Calculated properties

r²SCAN predicts that Pd2HfGa (space group #59) has a hull distance of 29 meV per atom, an atomization energy per atom of 5.10 eV per atom, a DOS at the Fermi level of 0.58 per eV per atom, a bare linear specific-heat coefficient γb of 5.52 mJ/(mol K²), a crystal density of 11.91 g/cm³ and a heat of formation with spin-orbit effects included of -0.748 eV per atom.

r²SCAN gives diamond cubic Si (space group Fd-3m) a 300 K volume of 20.29 A^3/atom, a density ρ at T = 300 K of 2.30 g/cm³, a static-lattice bulk modulus of 97 GPa, a bulk modulus K at T = 0 K of 95 GPa, a bulk modulus K at T = 300 K of 95 GPa and an isobaric heat capacity at 300 K of 19.8 J/(mol K). Experimentally, it has a volume of 20.02 Å³/atom (298 K, diffraction), a density of 2329 kg/m³ (293 K), a bulk modulus of 99 GPa (experimental reference value) and a heat capacity of 19.9 J/(mol K) (300 K, crystalline).

PBEsol+DMFT at 600 K with a fixed double counting predicts that Cr4CH3 (space group #221) (double counting: fixed, bands: pbesol, kelvin: 600) has a DMFT magnetic-ion character of the band-edge states (lesser of the two edge values, 0 if there is no gap or a broad band defines it) of 0.00 % and an electronic heat capacity coefficient by DMFT of 22.4 mJ/(mol K²).

PBEsol+DMFT predicts that 2H-niobium diselenide (NbSe2) (space group #194) (+4.5% biaxial strain in (0001), no Poisson relaxation) has an electronic specific heat coefficient Cel/T of 11.367 mJ/(mol K²). Experimentally, NbSe2 (P63/mmc) has a Sommerfeld coefficient of 19.08 mJ/(mol K²) (from 0.6 to 10 K, by relaxation calorimetry, on a single crystal).

r2SCAN+U gives VOF (space group P21) a S_vib(50 K) of 1.5 J/(mol K), a S_vib(100 K) of 9.3 J/(mol K), a S_vib(200 K) of 31.8 J/(mol K), a S_vib(298 K) of 52.5 J/(mol K), a S_vib(600 K) of 97.8 J/(mol K) and a S_vib(1000 K) of 134.4 J/(mol K).

r2SCAN+rVV10 predicts that Sn4Sb2AsSe (space group Fmm2) has a hull distance of 36 meV per atom, an atomization energy per atom of 3.27 eV per atom, a DOS at the Fermi level of 0.31 per eV per atom, a bare linear specific-heat coefficient γb of 5.84 mJ/(mol K²), a crystal density of 6.66 g/cm³ and a heat of formation with spin-orbit effects included of -0.111 eV per atom.

r²SCAN predicts that K3Pu2O7 (space group #139) has a hull distance of 49 meV per atom, an atomization energy per atom of 4.97 eV per atom, a DOS at the Fermi level of 0.23 per eV per atom, a bare linear specific-heat coefficient γb of 6.6 mJ/(mol K²), a crystal density of 6.02 g/cm³ and a heat of formation with spin-orbit effects included of -2.635 eV per atom.

r²SCAN gives CuAlSeS (space group Cc) a 300 K volume of 20.11 A^3/atom, a density ρ at T = 300 K of 4.16 g/cm³, a static-lattice bulk modulus of 80 GPa, a bulk modulus K at T = 0 K of 78 GPa, a bulk modulus K at T = 300 K of 76 GPa and an isobaric heat capacity at 300 K of 90.0 J/(mol K).

PBEsol+DMFT gives Dy2CuO4 (space group I4/mmm) an electronic specific heat coefficient Cel/T of 3.773 mJ/(mol K²).

PET-OMAD-S (machine-learned potential) predicts that Ga6PAs4Sb (space group #25) has a lowest Γ-point phonon frequency excluding acoustic modes (imaginary reported as negative) of 46.83 cm⁻¹, an orientation-averaged linear thermal expansion coefficient αL(300 K) of 5.255 ×10⁻⁶ K⁻¹, a Grüneisen constant γ at 300 K of 0.593, a Cp(300 K) of 279.5 J/(mol K) and a S_298.15 of 412.9 J/(mol K).

r2SCAN+U gives Sr3Ti2NbO9 (space group #164) a hull distance of 0.0 meV per atom, a DOS at the Fermi level of 0.21 per eV per atom, a bare linear specific-heat coefficient γb of 7.5 mJ/(mol K²) and a crystal density of 5.33 g/cm³.

PBEsol, harmonic gives Sc3Ga5O12 (space group #230) a top-to-bottom frequency ratio of the lowest-lying gap in the PBEsol phonon spectrum (1 when there is no gap) of 1.02, an E_ZPE from PBEsol phonons of 67.7 meV per atom and a vibrational entropy at 298 K (PBEsol) of 370 J/(mol K).

r²SCAN predicts that K3Zn2F9 (space group #164) has a hull distance of 37 meV per atom, an atomization energy per atom of 3.40 eV per atom, a DOS at the Fermi level of 0.35 per eV per atom, a bare linear specific-heat coefficient γb of 11.5 mJ/(mol K²) and a crystal density of 3.50 g/cm³.

r²SCAN gives Y2MnPt9 (space group #123) a hull distance of 21 meV per atom, an atomization energy per atom of 6.07 eV per atom, a DOS at the Fermi level of 0.78 per eV per atom, a bare linear specific-heat coefficient γb of 22.1 mJ/(mol K²), a crystal density of 16.7 g/cm³ and a heat of formation with spin-orbit effects included of -0.817 eV per atom.

r²SCAN predicts that La4Zn2O (space group I4/mmm) has a hull distance of 40 meV per atom, an atomization energy per atom of 4.11 eV per atom, a DOS at the Fermi level of 0.41 per eV per atom, a bare linear specific-heat coefficient γb of 6.86 mJ/(mol K²) and a crystal density of 6.18 g/cm³.

r²SCAN predicts that PtCuAu2 (space group #160) has a hull distance of 51 meV per atom, an atomization energy per atom of 4.15 eV per atom, a DOS at the Fermi level of 0.36 per eV per atom, a bare linear specific-heat coefficient γb of 3.40 mJ/(mol K²), a crystal density of 17.38 g/cm³ and a heat of formation with spin-orbit effects included of -0.042 eV per atom.

PBEsol+DMFT predicts that NiIn4Ag (space group #123) has an electronic specific heat coefficient Cel/T of 5.760 mJ/(mol K²).

r2SCAN+rVV10 predicts that a-Zr15.7Hf8.2Ti5.5Lu4.8O65.9 (remark: a learned potential made the glass) has a vibrational entropy at 300 K of 2.35 k_B per atom and a zero-point energy of 68.1 meV per atom.

r²SCAN gives SrIr4In8 (space group #139) a hull distance of 84 meV per atom, an atomization energy per atom of 4.08 eV per atom, a DOS at the Fermi level of 0.52 per eV per atom, a bare linear specific-heat coefficient γb of 16.0 mJ/(mol K²), a crystal density of 11.27 g/cm³ and a heat of formation with spin-orbit effects included of -0.260 eV per atom.

PBEsol+DMFT predicts that Fe3GaSi2 (space group #191) (+1.6% biaxial strain in (0001), no Poisson relaxation) has an electronic specific heat coefficient Cel/T of 103.38 mJ/(mol K²).

r²SCAN predicts that A15 vanadium-gallium (V3Ga) has a hull distance of 29 meV per atom, an atomization energy per atom of 4.46 eV per atom, a DOS at the Fermi level of 0.85 per eV per atom, a bare linear specific-heat coefficient γb of 8.04 mJ/(mol K²) and a crystal density of 6.62 g/cm³. As measured, it has a Sommerfeld coefficient of 96.8 mJ/(mol K²) and a density of 6.6 g/cm³ (A15 (Cr3Si type)).

PBEsol+DMFT predicts that the Co2PdAl3 (110) surface (space group #123) (5.9 Å thick) has an electronic specific heat coefficient Cel/T of 26.448 mJ/(mol K²).

PBEsol+DMFT at 600 K with a fixed double counting, paramagnetic predicts that hexagonal palladium silicide has a theoretical paramagnetic-phase band gap from dynamical mean-field theory of 0.0 eV, a DMFT mass enhancement of 1.02, a γ_DMFT per f.u. of 1.3 mJ/(mol K²), a largest instantaneous local magnetic moment along one axis from DMFT of 0.73 μB and a maximum single-axis long-lived local moment of the paramagnetic phase from DMFT of 0.00 μB. In the lab, it shows a band gap of 0 eV (a metal, no gap) and a Sommerfeld coefficient of 1.659 mJ/(mol K²) (low-temperature specific heat).

r2SCAN+rVV10 gives La5Ru2Te2 (space group #64) a hull distance of 63 meV per atom, an atomization energy per atom of 5.31 eV per atom, a DOS at the Fermi level of 0.80 per eV per atom, a bare linear specific-heat coefficient γb of 16.92 mJ/(mol K²), a crystal density of 7.29 g/cm³ and a heat of formation with spin-orbit effects included of -0.909 eV per atom.